According to r2SCAN+rVV10, Bi$_{2}$AuPtSr (P2$_{1}$/m) has a theoretical energy gap of 0.00 eV.
At the DFT-r2SCAN level, Cu5F8 (C2/m) shows a theoretical energy gap of 0.00 eV.
According to HISS, Pb$_{5}$CoGd (P4/mmm) has a theoretical energy gap of 0.00 eV.
At the DFT-HSE06 level, SnCd2SSe2 (P3m1) shows a theoretical energy gap of 0.33 eV.
At the DFT-HSE06 level, Ca$_{4}$S$_{3}$Cl$_{2}$ (C2/m) shows a theoretical energy gap of 4.04 eV.
According to DFT-r2SCAN, a (100) thin film of Cu$_{2}$YSi$_{2}$ (~8 Å thick, outermost Cu replaced by Ag) has a theoretical energy gap of 0.00 eV.
According to DFT-HSE06, AlAu$_{5}$Cu$_{2}$ (Pbam) has a theoretical energy gap of 0.00 eV.
At the DFT-HSE06 level, VTaC (Cm) shows a theoretical energy gap of 0.00 eV.
According to B1WC, NaTe (C2/m) has a theoretical energy gap of 1.28 eV.
At the DFT-HSE06 level, the MoW$_{4}$ (100) surface (I4/m) (3.5 Å thick) shows a theoretical energy gap of 0.00 eV.
According to LDA (VWN), Zr6CoSe2 (P-62m) has a theoretical energy gap of 0.00 eV.
According to DFT-HSE06, PdCs$_{3}$Br$_{5}$ (P4/mbm) has a theoretical energy gap of 2.89 eV.
According to DFT-HSE06, Ni$_{2}$Ba$_{2}$RbF$_{11}$ (I4/mmm) has a theoretical energy gap of 3.23 eV.
At the r2SCAN+SOC level, SnTaHf$_{2}$ (Cmcm) shows a theoretical energy gap of 0.00 eV.
At the r2SCAN+rVV10 level, NbTaSnO$_{6}$ (Cm) shows a theoretical energy gap of 2.19 eV.
At the DFT-PBEsol level, AlGa$_{6}$N$_{3}$As$_{4}$ (Imm2) shows a theoretical energy gap of 0.00 eV.
At the SCAN+rVV10 level, Zr$_{6}$C$_{2}$O (Pnnm) shows a theoretical energy gap of 0.00 eV.
According to DFT-HSE06, TaPbF$_{7}$ (P2$_{1}$/m) has a theoretical energy gap of 6.81 eV.
According to DFT-HSE06, Y$_{2}$Si$_{3}$Ge$_{3}$ (Amm2) ((1+1) SL) has a theoretical energy gap of 0.00 eV.
According to HSE03, B8 beryllium telluride (at 10 gigapascals) has a theoretical energy gap of 0.00 eV. Experimentally, BeTe (zinc blende, F-43m) at ambient pressure has a band gap of 2.8 eV (300 K, indirect, optical reflection).
At the DFT-HSE06 level, Cu3TaTe2Se2 (Cmm2) shows a theoretical energy gap of 1.83 eV.
According to DD-r2SCANH, AuInTeSe (P1) has a theoretical energy gap of 1.61 eV.
At the DD-r2SCANH with spin-orbit coupling level, bismuth oxyselenide (Bi$_{2}$O$_{2}$Se) (I4/mmm) shows a theoretical energy gap of 1.00 eV.
At the DFT-HSE06 level, the Nb$_{3}$Ti$_{3}$Ge$_{2}$Si (10$\bar{1}$0) surface (P$\bar{6}$2m) (11.8 Å thick) shows a theoretical energy gap of 0.00 eV.
According to DFT-HSE06, a randomly mixed alloy of CaSn$_{0.625}$V$_{0.375}$O$_{3}$ (Pnma) has a theoretical energy gap of 2.56 eV.
According to AM05, half-Heusler IrTaGe (at the lattice parameters of TaIrSi) has a theoretical energy gap of 0.88 eV. Experiment gives unstrained IrTaGe (cubic half-Heusler (LiAlSi-type), F-43m) a band gap of 1.64 eV (ceramic, 300 K, UV-vis diffuse reflectance).
According to r2SCAN+rVV10, PbCaK$_{2}$Sb$_{2}$ (Ibam) has a theoretical energy gap of 0.32 eV.
According to DFT-PBEsol, LiScSn2O6 (R3) (on the lattice of LiAlSn2O6) has a theoretical energy gap of 3.14 eV.
According to DFT (LDA), CrGeO$_{3}$ (Pmma) (non-spin-polarized) has a theoretical energy gap of 0.00 eV.
At the DFT (LDA) level, ZrBa$_{2}$S$_{2}$Te$_{2}$ (I4/mmm) (uniaxial strain ε = -1.5% along [001]) shows a theoretical energy gap of 0.00 eV.
At the DFT-HSE06 level, Sn$_{3}$IrCa$_{3}$ (C2/m) shows a theoretical energy gap of 0.00 eV.
According to GW (G0W0 from r2SCAN), vaterite-type dysprosium borate (C2/c) (remark: 4f levels left out) has a theoretical energy gap of 8.45 eV.